Simulation summary

Ag2In in Pmmn
functional: mBEEF
ΔE_f: -0.05 eV per atom

CdPSb in C2
functional: r²SCAN+rVV10
ΔE_f: -0.05 eV per atom

Y4CTe in C2/c
functional: r2SCAN meta-GGA
ΔE_f: -0.66 eV per atom

Fe6GeSn in P4/mmm
functional: DFT (PBEsol)
ΔE_f: -0.05 eV per atom

Cl2HgO2Sn2 in C2/m
functional: r2SCAN meta-GGA
ΔE_f: -1.05 eV per atom

CuSn in P6/mmm
functional: MACE-MPA-0 (machine-learned potential)
ΔE_f: 0.05 eV per atom

CdO6PbTe in P-31c
functional: r2SCAN meta-GGA
ΔE_f: -1.11 eV per atom

GaRuTa6 in Pm-3
functional: r2SCAN meta-GGA
ΔE_f: -0.24 eV per atom

Cu2Nb2O11Ta2 in C2/c
functional: r²SCAN+U
ΔE_f: -2.63 eV per atom

CRu2 in Pnnm
functional: AM05
ΔE_f: 0.30 eV per atom

magnesium thioaluminate in R-3m
functional: DFT (PBEsol)
remark: doubtful: it includes the strain energy of another functional's geometry
ΔE_f: -1.19 eV per atom

WMoSe4 in P-6m2
functional: r²SCAN+rVV10
ΔE_f: -0.68 eV per atom

SrTi4O8 in C2/m
functional: r²SCAN+U
ΔE_f: -3.22 eV per atom

AlCo2Nb2Sb in I-42d
functional: r2SCAN meta-GGA
ΔE_f: -0.39 eV per atom

Ca2O6SbSc in P2_1/c
functional: r2SCAN meta-GGA
ΔE_f: -2.97 eV per atom

Cu2Ge2Li3 in R-3m
functional: r2SCAN meta-GGA
ΔE_f: -0.28 eV per atom

AgCuInSc in F-43m
functional: r²SCAN+SOC
ΔE_f: -0.33 eV per atom

magnesium indium sulfide in P-1
functional: r²SCAN+rVV10
ΔE_f: -1.03 eV per atom

PaSbSe4 in C2/m
functional: r²SCAN+rVV10
ΔE_f: -0.97 eV per atom

Ni5Y2Zn12 in R-3m
functional: r2SCAN meta-GGA
ΔE_f: -0.32 eV per atom

Al2Na2Sb3 in P2_1/c
functional: r²SCAN+rVV10
ΔE_f: -0.39 eV per atom

Au5Ge2La in Immm
functional: r2SCAN meta-GGA
ΔE_f: -0.37 eV per atom

Br3ClH3I2Li3 in Cm
functional: DFT-LDA
ΔE_f: -1.28 eV per atom

AgCu4NiSn2 in Pmm2
functional: MACE-MPA-0 (machine-learned potential)
ΔE_f: 0.01 eV per atom

Cl2CrO2V in Pmm2
functional: r²SCAN+U+rVV10
ΔE_f: -2.01 eV per atom

CoSb3Sm in Pbcm
functional: r2SCAN meta-GGA
ΔE_f: -0.58 eV per atom

C22H22Cl2CuN2O8S2 in P-1
functional: r²SCAN+rVV10
ΔE_f: -0.07 eV per atom

Al3Ni2Sr in Cmcm
functional: r2SCAN meta-GGA
ΔE_f: -0.52 eV per atom

FeIn3Pt12 in P4/mmm
functional: MACE-MPA-0 (machine-learned potential)
ΔE_f: -0.33 eV per atom

L12 Au3Pd in Pm-3m
functional: revTPSS
ΔE_f: -0.07 eV per atom
experiment: Au3Pd (alloy, Fm-3m): formation enthalpy = -32 kJ/mol (298 K, direct reaction calorimetry)

AgGaZr in C2/m
functional: r²SCAN+D3(BJ)-ATM
ΔE_f: -0.35 eV per atom

PtRh5 in P-62m
functional: PET-OMat-S (machine-learned potential)
ΔE_f: 0.04 eV per atom